First-principles data

Compound	Symmetry	System	Functional	Result	observed
Mn₂CrGeS₆	R3, no. 146	+4.5% uniaxial strain along [0001]	DFT (PBEsol)	cell parameter a 5.801 Å; c lattice constant 16.38 Å; calculated density 4.454 g/cm^3; mean NN distance 2.284 Å; minimum first-shell distance around Ge 2.402 Å; longest Ge bond length in the first coordination shell 2.482 Å	-
4H-SiC	P63mc	Ni substituting for Si (site 2 of 2), 1 in 16	r2SCAN meta-GGA	cell parameter a 3.077 Å; c lattice constant 10.12 Å; mean dopant-site bond length (CN = 4) 1.959 Å; relative change in volume per atom 0.471 %	-
Cu3SbSe4	I-42m	Sc substituting for Sb, 1 in 4	r2SCAN meta-GGA	cell parameter a 5.647 Å; c lattice constant 11.28 Å; mean dopant-site bond length (CN = 4) 2.575 Å; relative change in volume per atom -0.647 %	-
Zr-Nb-Au compound Zr₄NbAu₃	P4/mmm, no. 123	Nb-site Sc, 1 in 4	r2SCAN meta-GGA	cell parameter a 3.368 Å; c lattice constant 14.20 Å; mean dopant-site bond length (CN = 8) 3.020 Å; relative change in volume per atom 0.877 %	-
Ag₂CdSnS₃Se	Cm, no. 8	Ag-site Co, 1 in 8	r2SCAN meta-GGA	cell parameter a 8.267 Å; b lattice parameter 8.146 Å; c lattice constant 7.184 Å; mean dopant-site bond length (CN = 4) 2.336 Å; relative change in volume per atom -1.659 %	-
TeSe₃O	P1, no. 1	+4.5% uniaxial strain along [010]	DFT (PBEsol)	cell parameter a 4.031 Å; b lattice parameter 6.516 Å; c lattice constant 9.688 Å; calculated density 5.121 g/cm^3; mean NN distance 2.245 Å; minimum first-shell distance around O 1.987 Å	-
carbon (C)	Fd-3m, no. 227	-	r²SCAN0	cell parameter a 3.540 Å	a = 3.567 Å (diamond, cF8, 298 K)
CoPtIr2Ge2Si6	Pm	-1% biaxial strain in the (001) plane	r2SCAN meta-GGA	cell parameter a 6.955 Å; b lattice parameter 3.902 Å; c lattice constant 7.143 Å; calculated density 8.701 g/cm^3; mean NN distance 2.375 Å; minimum first-shell distance around Ge 2.382 Å	-
rutile ruthenia	-	-	r2SCAN meta-GGA	cell parameter a 4.479 Å; c lattice constant 3.108 Å	a = 4.51, c = 3.11 Å (tetragonal)
Nb-Rh-Zn compound NbRh₂Zn	I4/mmm, no. 139	-	r2SCAN meta-GGA	cell parameter a 4.084 Å; c lattice constant 6.995 Å; calculated density 10.36 g/cm^3; mean NN distance 2.689 Å; minimum first-shell distance around Rh 2.689 Å; longest Rh bond length in the first coordination shell 2.888 Å	-
Sc3C2	R-3c	Lu substituting for Sc, 1 in 18	r2SCAN meta-GGA	cell parameter a 5.742 Å; c lattice constant 16.16 Å; mean dopant-site bond length (CN = 4) 2.410 Å; relative change in volume per atom 0.888 %	-
Ba-Ca-Pb compound BaCaPb	Pnma, no. 62	-0.5% biaxial strain in the (100) plane	r2SCAN meta-GGA	cell parameter a 8.980 Å; b lattice parameter 5.329 Å; c lattice constant 9.693 Å; calculated density 5.507 g/cm^3; mean NN distance 3.384 Å; minimum first-shell distance around Ca 3.267 Å	-
Ge₂Bi₂Se₅	R3m, no. 160	-	rVV10	cell parameter a 4.110 Å; c lattice constant 51.77 Å; calculated density 6.303 g/cm^3; mean NN distance 2.826 Å	-
magnesium silver aluminum sulfide (Mg₂AgAlS₄)	I-42m, no. 121	-	r2SCAN meta-GGA	cell parameter a 5.718 Å; c lattice constant 10.75 Å; calculated density 2.945 g/cm^3; mean NN distance 2.345 Å; mean nearest-neighbour (NN) distance of magnesium for a coordination number of 4 2.448 Å	-
CdGePAs	I2₁2₁2₁, no. 24	-	r2SCAN meta-GGA	cell parameter a 5.824 Å; b lattice parameter 5.905 Å; c lattice constant 11.08 Å; calculated density 5.073 g/cm^3; mean NN distance 2.428 Å	-
Ti-Al compound TiAl₂	Cmmm, no. 65	at 6 GPa	r2SCAN meta-GGA	cell parameter a 3.854 Å; b lattice parameter 11.90 Å; c lattice constant 3.926 Å; calculated density 3.758 g/cm^3; mean NN distance 2.684 Å; minimum first-shell distance around Ti 2.681 Å	TiAl2 (Cmmm): a = 3.959, b = 12.094, c = 4.032 Å (diffraction, on the paper's own axes); TiAl2 (I41/amd) at ambient pressure: density 3.512 g/cm³ (X-ray density)